Simulation summary

hexagonal NaLiBa₂As₂ in P6̄2m by PBE => average volume per atom 29 Å³/atom
trigonal Zn₄MnO₅ in P3m1 by r2SCAN+U => theoretical density 5.44 g cm⁻³, energy relative to competing phases 8 meV/atom
trigonal Mo₂TaC₂N in P3̄m1, on the lattice of Hf2TaC2N by r²SCAN => DOS within ~0.2 eV of EF 0.578 states/eV per atom, direction-averaged ωp 5.148 eV, Drude ħω_p (ab-plane component) 5.633 eV, intraband plasma energy for polarisation parallel to the c axis 4.008 eV, directionally averaged resistivity–mean free path product 9.052 10⁻¹⁶ Ω m², in-plane ρ0 × λ (⊥ c) 7.566 10⁻¹⁶ Ω m²
hcp titanium, -1.6% biaxial strain in the (0001) plane by SevenNet-l3i5 (machine-learned potential) => lowest optical phonon frequency at Γ (imaginary shown as negative) 86.23 cm-1
orthorhombic hafnium carbodiimide in Pbcn by HSE06 => calculated band gap Eg 3.9 eV
CsSbO(OH)2 in P21/m by HSE06 => calculated band gap Eg 4.7 eV
trigonal Al₆P₅N in P31m by PET-OMat-S (machine-learned potential) => Hill-averaged shear modulus GH 50.17 GPa, Young's modulus (Voigt–Reuss–Hill average) 127.4 GPa, highest Gamma-point phonon wavenumber of the calculated cell 576.4 cm-1, excess enthalpy over a mechanical mixture of P63mc AlN and P63mc AlP 79.20 meV/atom, Poisson's ratio (Hill) 0.270, Vickers hardness (empirical model) 7.575 GPa
tetragonal CeHfO₄ in P4/nmm, 2 + 2 superlattice by PBEsol => orientationally averaged effective hole mass (harmonic average) 0.884 m₀
orthorhombic ZnGa₂TiN₄ in Pmn2₁ by r²SCAN => formation enthalpy -0.8 eV/atom
SnSi3 in P-4m2, -1.6% uniaxial strain along [100] by HSE06 => calculated min. direct gap 0.898 eV
hexagonal gallium(III) nitride, at 12 GPa by PBEsol => lowest optical phonon frequency at Γ (imaginary shown as negative) 131.4 cm-1, mean κ_lat (T = 300 K) 295.4 W/m·K, κph(300 K) perpendicular to the c axis 297.8 W/m·K, lattice thermal conductivity κL along c at 300 K 290.6 W/m·K, average lattice thermal conductivity of the isotopically pure crystal at 300 K 389.4 W/m·K [expt.: GaN (P63mc): thermal conductivity 2 W/(cm K) (single crystal, 1e+18 carriers per cm³, along c, 298 K, n-type, laser flash); GaN (wurtzite, P63mc) at ambient pressure: thermal conductivity 2.3 W/(cm K) (298 K), thermal conductivity 215 W/(m K) (in the basal plane, low defect density, natural isotopes)]
tetragonal Sc₅Hf₅Ni₉ in I4̄ by r²SCAN => average volume per atom 16 Å³/atom
tetragonal CSi₇ in I4̄2m by r²SCAN => average volume per atom 17 Å³/atom
tetragonal MnFeGaS₄ in I4̄ by HSE06 => formation enthalpy -0.8 eV/atom
rhombohedral PdAu in R3̄m by r²SCAN => electron-phonon resistivity at 300 K 4 uOhm cm [expt.: PdAu (alloy, Fm-3m): resistivity 23.53 μΩ cm (293 K, recommended value from a critical evaluation of measurements)]
monoclinic Tl₃AgTe₂ in P2₁/c by HSE06 => calculated band gap Eg 0.9 eV
Tl2HgTe2 in P21/c by r2SCAN+rVV10 => theoretical density 8.28 g cm⁻³, energy relative to competing phases 35 meV/atom, energy of cohesion 2.33 eV/atom
tetragonal CsTlPo₂ in I4/mcm by Slack's formula on r2SCAN+rVV10's elastic constants => lattice thermal conductivity estimated with the Slack equation at 300 K 0.6 W/m·K
cubic Sr₄SeS₃ in Pm3̄m by PET-OMAD-S (machine-learned potential) => bulk modulus K 48 GPa
trigonal Ta₉C₃H₈ in P3m1 by r²SCAN => net magnetization 0.0 μB/atom
calcite (calcium carbonate), at 20 GPa by r2SCAN+rVV10 => orientationally averaged effective hole mass (harmonic average) 2.344 m₀
rhombohedral TiSnO₃ in R3̄ by HSE06 => calculated band gap Eg 2.2 eV [expt.: band gap 1.82 eV (powder, diffuse reflectance)]
LiCrTiO4 in P4122 by r2SCAN+U => theoretical density 3.94 g cm⁻³, energy relative to competing phases -10 meV/atom
TaGa3 in I4/mmm, on the lattice of TaAl3 by PBEsol (remark: doubtful) => mean magnitude of the group velocity on the Fermi surface 3.619 10⁵ m/s